crystal	space group	system	method	result	measured
Sr2La2N3H	R-3m	temperature: 300	self-consistent phonons (a learned potential corrected by r2SCAN, on DFT's structure as the potential relaxed it when warm)	SCPH stabilisation temperature with a machine-learned force field corrected to the r2SCAN level 410 K	-
CrBN2	R-3m	-	r2SCAN	density 3.83 g/cc; crystal binding energy relative to isolated atoms 5.61 eV/atom	-
GaAs doped to 10^19.9 cm⁻³ with beryllium, grown at 1000 °C in 10^−3.5 bar of hydrogen with the anion chemical potential a fraction 0.5 of the way from the anion-poor to the anion-rich limit, and subsequently annealed at 350 °C	-	-	VASP (PBEsol with hybrid band edges)	log10 of the hole concentration in cm⁻³ 19.89; acceptor ionization energy E_A 0.0202 eV; base-10 logarithm of the compensating charge per cubic centimeter 17.68; dopant supersaturation -0.204 eV	-
cadmium titanium nitride Cd2Ti4N3	P-3m1	-	r2SCAN	total magnetic moment per atom 0.00 Bohr magnetons per atom	-
rubidium protactinium fluoride RbPaF6	Cmme	-	HSE06	computed band gap 6.38 eV	-
Ba2MnIF5	Immm	-	HSE06	computed minimum direct energy gap 5.68 eV; density 5.02 g/cc	-
intermetallic La4Lu	R-3m	-	r2SCAN	computed band gap 0.00 eV	-
lutetium thorium tungsten oxide Lu2ThWO8	I-4	-	HSE06	computed minimum direct energy gap 4.39 eV	-
AlTiCN	R3m	-	PBEsol	lowest optical phonon frequency at Γ (imaginary shown as negative) 148.8 cm-1	-
spinel GeFe2O4	-	-	r2SCAN	density of states within about 0.4 eV of the Fermi energy 0.345 states/eV per atom; spin polarization around the Fermi energy -97.17 %; maximum local spin moment 3.469 Bohr magnetons	ordered moment 3 μB (for Fe, give or take 0.1, in a non-coplanar order with six propagation vectors, by neutron diffraction, on a single crystal)
rock-salt YSe	Fm-3m	-	r2SCAN+rVV10, from the optical spectrum	ω_p,intra 6.53 eV	-
ordered Hf0.25Zr0.75N	Pm-3m	O_{N} (next to 6 Zr), sublattice concentration 1/32	r2SCAN	density of states within about 0.4 eV of the Fermi energy 0.300 states/eV per atom	-